| compound | symmetry | case | method | remark | volume [Å3/atom] | measured |
|---|---|---|---|---|---|---|
| tetragonal ZrPd6Zn | P4/mmm, #123 | - | r2SCAN | - | 15 | - |
| orthorhombic CuF2 | Cmmm, #65 | - | r2SCAN | - | 12 | CuF2 (P21/c): volume = 11.45 Å³/atom (diffraction) |
| rhombohedral In4Te3 | R-3m, #166 | - | HSE06 | - | 31 | In4Te3 (Pnnm): volume = 31.62 Å³/atom (diffraction) |
| tetragonal CsSrP | P4/nmm, #129 | - | r2SCAN+rVV10 | - | 38 | - |
| tetragonal Fe6AlSnC2 | P4/mmm, #123 | P4/mmm ordered phase, 33% dissimilar pairs | PET-OMat-S (machine-learned potential) | - | 11 | - |
| PdAl7W12O48 | P1 | - | r2SCAN | - | 15 | - |
| CsCl-type CoGa | - | under uniaxial strain of +1.2% in the [001] direction | PET-OMAD-S (machine-learned potential) | - | 11 | unstrained CoGa (Pm-3m): volume = 11.92 Å³/atom (diffraction) |
| monoclinic W3Si5Ge | C2, #5 | - | SevenNet-0 (machine-learned potential) | - | 14 | - |
| hexagonal CaGaAl | P6_3mc, #186 | - | r2SCAN | - | 22 | - |
| cubic Hf2C | Fd-3m, #227 | - | r2SCAN | - | 16 | - |
| cubic Cs2PtSn12 | Fm-3, #202 | - | r2SCAN | - | 46 | - |
| hexagonal VB2 | - | under biaxial strain of -0.8% in the (0001) plane | r2SCAN | - | 8 | unstrained VB2 (P6/mmm): volume = 7.82 Å³/atom (diffraction) |
| tetragonal MgNiP | P4/nmm, #129 | - | LDA | - | 13 | - |
| rhombohedral PtSe | R3m, #160 | under biaxial strain of +1% in the (0001) plane | r2SCAN+SOC | - | 19 | - |
| MnFeRhAl | P-4m2 | - | r2SCAN | - | 13 | - |
| hexagonal NbTiRuC | P-6m2, #187 | - | HSEsol | - | 13 | - |
| monoclinic CuMg2Ta2O8 | C2/c, #15 | - | r2SCAN+U | - | 11 | - |
| trigonal Pt2ThO6 | P-31m, #162 | - | r2SCAN | - | 13 | - |
| orthorhombic NiCoMnO5(OH) | Pmn2_1, #31 | - | r2SCAN | - | 8 | - |
| Ti2AgO | P-3m1 | - | r2SCAN | - | 13 | - |
| tetragonal Sr2WO4 | I4/mmm, #139 | under biaxial strain of +2% in the (100) plane | r2SCAN | - | 14 | - |
| CuCd2GaS4 | Pmn21 | - | r2SCAN | - | 22 | - |
| Pt2InSn | Pmmn | - | r2SCAN | - | 20 | - |
| MnRhPtNi | Pmmm | - | r2SCAN | doubtful | 13 | - |
| rhombohedral Ta3WB3 | R3m, #160 | under 12 GPa | MACE-MPA-0 (machine-learned potential) | - | 12 | - |
| Ca8GaAl2 | C2/m | - | r2SCAN | - | 32 | - |
| CsCl-type TiAu | - | under 5 GPa | MS0 | - | 17 | TiAu (Pm-3m) at ambient pressure: volume = 17.23 Å³/atom (diffraction) |
| tetragonal Co2PdFe9 | P4/mmm, #123 | - | SevenNet-l3i5 (machine-learned potential) | - | 12 | - |
| monoclinic Li2CePaTe4 | P2/m, #10 | - | r2SCAN+rVV10 | - | 30 | - |
| trigonal LaGaIrO6 | P-31c, #163 | - | r2SCAN | - | 13 | - |
| rhombohedral Y8NiSe4S3 | R-3m, #166 | - | r2SCAN | - | 23 | - |
| monoclinic MoSe | C2/m, #12 | treated as non-magnetic | r2SCAN+rVV10 | - | 21 | - |